First-principles data

## GdCoO₃ (Pnma, orthorhombic)
r²SCAN+U shifted to the HSE06 gap results
a-axis refractive index at 589 nm: 2.51
refractive index for 589 nm light polarised parallel to the b-axis: 2.49
index of refraction along c at a wavelength of 589 nm: 2.48

## Na₂Er₂O(BO₃)₂ (P2₁/c, monoclinic)
r²SCAN results
first-neighbor distance r(B–O): 1.35 Å
first-neighbor distance r(Er–O): 2.21 Å
first-neighbor distance r(Na–O): 2.29 Å

## MgHg₅S₅Se (Cm, monoclinic)
HSE06 results
calculated band-gap energy: 0.74 eV

## GdTl (P4/mmm)
r²SCAN results
reflectance at 450 nm: 52 %
reflectance at 550 nm: 54 %
reflectance at 633 nm: 51 %
reflectance at 650 nm: 51 %

## K4GdNp3O12 (Im-3m)
r²SCAN results
calculated band-gap energy: 0.92 eV

## Ag₆ScF₁₂ (R3̄, rhombohedral)
r²SCAN results
formation energy from the elements: -1.89 eV/atom

## PtIn₄ (P4/mmm, tetragonal)
r²SCAN results
volume-normalized absorption cross section of a small nanosphere in water (400–700 nm): 15 μm²/μm³
volume-normalized absorption cross section of a small nanosphere in water (700–1350 nm): 4.5 μm²/μm³

## NaPrW₂O₈ (C2/m, monoclinic)
r²SCAN results
remark: 4f levels left out
E_above_hull: 0.0 meV per atom
calculated density: 6.69 g/cc
ΔH_f (incl. SOC): -2.689 eV/atom

## RbPtO₆I(112̄0) surface (P312, trigonal), 10.4 Å thick film
r²SCAN+D3(BJ) results
γ_surf: 1.12 J/m^2

## Sr₂Ga₇Al (P4̄m2, tetragonal)
r²SCAN results
remark: metallic, and in good metals electrons carry most of the heat
B/G: 1.82
longitudinal speed of sound: 4.31 km/s
transverse acoustic velocity: 2.43 km/s
average sound velocity: 2.70 km/s
characteristic Debye temperature Θ: 292 K
glass limit of κ_lat: 0.67 W/(m·K)

## Cs₂Au₂Cd (Immm, orthorhombic)
r²SCAN+rVV10 results
calculated density: 7.83 g/cc
E_hull (compound itself excluded from the hull): 55 meV per atom
cohesion energy: 2.31 eV/atom
Fermi-level density of states: 0.51 per eV per atom

## rutile GeO2 (P42/mnm), Ga on Ge's site next to a vacancy of O
HSE06 results
metastable E(+/0) - E_VBM: 3.18 eV
metastable E_CBM - E(+/0): 0.56 eV
metastable E(0/-) - E_VBM: 2.81 eV
metastable E_CBM - E(0/-): 0.93 eV

## TaW (Pm3̄m, cubic)
r²SCAN results
compression modulus: 258 GPa

## Ca₃Si₄ (P6₃/m, hexagonal)
r²SCAN results
formation energy from the elements: -0.53 eV/atom
observed: formation enthalpy = -284.2 kJ/mol (powder, 298 K, Knudsen effusion mass spectrometry and microbalance)

## ScNbNi2Sn2 (R3m)
r²SCAN with spin–orbit coupling results
remark: The undoped crystal's own electrons and holes change the coefficient by 10 μV/K or more up to 10¹⁹ per cm³ at 600 K and up to 10²⁰ at 900 K, and the second set's often at heavier doping and lower temperature too. Those values, of which some even have their sign reversed, hang on the gap, and on giving electrons and holes the same relaxation time. HSE06 gives these bands a gap of 0.60 eV
thermopower S (undoped, a direction, 300 K): -98 μV K⁻¹
thermopower S (undoped, a direction, 600 K): -84 μV K⁻¹
thermopower S (undoped, a direction, 900 K): -69 μV K⁻¹
intrinsic c-axis thermopower at room temperature: -888 μV K⁻¹
intrinsic c-axis thermopower at 600 K: -547 μV K⁻¹
intrinsic c-axis thermopower at 900 K: -391 μV K⁻¹

## SrScP (P4/nmm, tetragonal)
r²SCAN+rVV10 results
mean Bader atomic volume of strontium: 33.3 Å3
mean Bader atomic volume of scandium: 12.8 Å3
mean Bader atomic volume of phosphorus: 38.9 Å3